Calculations on LuMgNO (P4/mmm) (+3% biaxial strain in the (110) plane) with DFT-PBEsol (remark: doubtful: two programs disagree under PBEsol) yield an average high-frequency dielectric constant of 7.268 and an isotropically averaged refractive index n(λ → ∞) of 2.696. With DFT-PBEsol, we obtain for AlIrTaLi (F-43m, #216) (at p = 8 GPa) (remark: doubtful) an average high-frequency dielectric constant of 20.84 and an isotropically averaged refractive index n(λ → ∞) of 4.565. Experimentally, AlCuO2 (R-3m) has an electronic permittivity of 3.6 (single crystal, along c, refractive index from interference fringes). With PBEsol+D3(BJ), we obtain for 2H-AlCuO<sub>2</sub> (P6<sub>3</sub>/mmc, #194) an average high-frequency dielectric constant of 5.677, an isotropically averaged refractive index n(λ → ∞) of 2.383 and a linear birefringence (e-ray index minus o-ray index) of -0.347. With DFT-PBEsol, we obtain for Ba2La2O2Se2S (C2/m) an average high-frequency dielectric constant of 5.570 and an isotropically averaged refractive index n(λ → ∞) of 2.360. With DFT-PBEsol, we obtain for UAgLiF<sub>8</sub> (I-4m2, #119) (remark: doubtful) an average high-frequency dielectric constant of 4.151 and an isotropically averaged refractive index n(λ → ∞) of 2.037. Calculations on ordered KAlSe<sub>1.5</sub>S<sub>0.5</sub> (P1, #1) with DFT (r2SCAN) yield an average high-frequency dielectric constant of 3.217 and an isotropically averaged refractive index n(λ → ∞) of 1.794. Calculations on ordered Sr<sub>1.5</sub>Ca<sub>0.5</sub>MgSe<sub>3</sub> (C2, #5) with DFT (r2SCAN) yield an average high-frequency dielectric constant of 5.189 and an isotropically averaged refractive index n(λ → ∞) of 2.278. Calculations on Mg2BiSbO6 (R-3) with EV93 yield an average high-frequency dielectric constant of 4.201, an isotropically averaged refractive index n(λ → ∞) of 2.050 and a linear birefringence (e-ray index minus o-ray index) of 0.201. With DFT (LDA), we obtain for Pb<sub>2</sub>SeBr<sub>2</sub> (R-3m, #166) (remark: doubtful) an average high-frequency dielectric constant of 8.592 and an isotropically averaged refractive index n(λ → ∞) of 2.931. Calculations on MgAs<sub>2</sub> (I4<sub>1</sub>22, #98) with DFT-PBEsol (remark: doubtful) yield an average high-frequency dielectric constant of 11.92, a Tr(κ<sub>L</sub>)/3 at 300 K of 3.986 W m-1 K-1, a lattice thermal conductivity perpendicular to the c axis at 300 K of 3.363 W m-1 K-1, a lattice thermal conductivity parallel to c (300 K) of 5.232 W m-1 K-1, an orientation-averaged phonon thermal conductivity at 300 K for isotopically pure material of 4.010 W m-1 K-1 and an isotropically averaged refractive index n(λ → ∞) of 3.452. Calculations on Na2LaBiSe2S2 (P2/m) with DFT-PBEsol yield an average high-frequency dielectric constant of 7.155 and an isotropically averaged refractive index n(λ → ∞) of 2.675. With DFT-PBEsol, we obtain for 2H-barium nickel trioxide (+3% biaxial strain in the (0001) plane) (remark: doubtful) an average high-frequency dielectric constant of 6.070 and an isotropically averaged refractive index n(λ → ∞) of 2.464. With DFT-PBEsol, we obtain for Pb<sub>3</sub>BaF<sub>8</sub> (Pm-3m, #221) an average high-frequency dielectric constant of 3.137, an isotropically averaged refractive index n(λ → ∞) of 1.771 and a linear birefringence (e-ray index minus o-ray index) of 0.000. Calculations on CsRbV2N4 (F-43m) with DFT-PBEsol (remark: doubtful: two programs disagree under PBEsol) yield an average high-frequency dielectric constant of 15.58 and an isotropically averaged refractive index n(λ → ∞) of 3.948. With DFT-PBEsol, we obtain for YAgSSe (Cmm2) (remark: doubtful) an average high-frequency dielectric constant of 9.067 and an isotropically averaged refractive index n(λ → ∞) of 3.011. Calculations on Li2SrSnTe2Se2 (Fmm2) with DFT (r2SCAN) yield an average high-frequency dielectric constant of 6.131 and an isotropically averaged refractive index n(λ → ∞) of 2.476.